DFT results

DD-r²SCANH predicts that Sc₂Mg₃Si₃O₁₂ (No. 230) has a theoretical band gap of 8.23 eV. GW (G₀W₀@PBE) gives HfAl₂SrO₆ (No. 123) a theoretical band gap of 3.63 eV. DFT-r2SCAN predicts that Mo₂Ta₃Zr₆C₉ (No. 139) has a theoretical band gap of 0.00 eV. In experiments on unstrained SrHfO3 (cubic perovskite, Pm-3m), the band gap is 6.1 eV. DFT-PBE gives tetragonal perovskite strontium hafnate (-2.4% biaxial strain in the (001) plane) a theoretical band gap of 4.15 eV. HSE03 predicts that antiperovskite Ca3NBi (Pm-3m) has a theoretical band gap of 0.85 eV. In experiments on unstrained Hf (hcp, P63/mmc), the band gap is 0 eV (a metal, no gap). DFT-PBEsol gives hcp hafnium (No. 194) (+1% biaxial strain in the (0001) plane) a theoretical band gap of 0.00 eV. In experiments on ScPdSb (F-43m), the band gap is 0.23 eV. GW (G₀W₀@PBE) predicts that half-Heusler ScPdSb (F-43m) has a theoretical band gap of 0.47 eV. In experiments on BAs (F-43m), the band gap is 1.8 eV (approximate value). HSE06@PBE predicts that cubic boron arsenide (No. 216) has a theoretical band gap of 1.83 eV. GLLB-SC predicts that SrCaS2 (P4/mmm) has a theoretical band gap of 4.71 eV. DFT-r2SCAN predicts that CdPbH₄ (No. 123) (at 2 GPa) has a theoretical band gap of 0.00 eV. G0W0 with spin-orbit coupling gives NbLiK₂O₄ (No. 12) a theoretical band gap of 6.78 eV. WC gives TiWN (No. 160) a theoretical band gap of 0.00 eV. r²SCAN+U predicts that Li₂NiF₄ (lithium tetrafluoronickelate(II)) (No. 65) has a theoretical band gap of 5.30 eV. PBE0@PBE gives MgBaNa₂PNO₈ (No. 143) (+2.4% uniaxial strain along [11-20]) a theoretical band gap of 7.12 eV. Measurements on Zn2MgO3 (alloy, P63mc) find a band gap of 3.99 eV (film, optical transmission). WC predicts that Zn₂MgO₃ (No. 119) has a theoretical band gap of 1.52 eV. optB86b-vdW predicts that InErNa₂Te₄ (No. 166) (remark: 4f levels left out) has a theoretical band gap of 0.28 eV.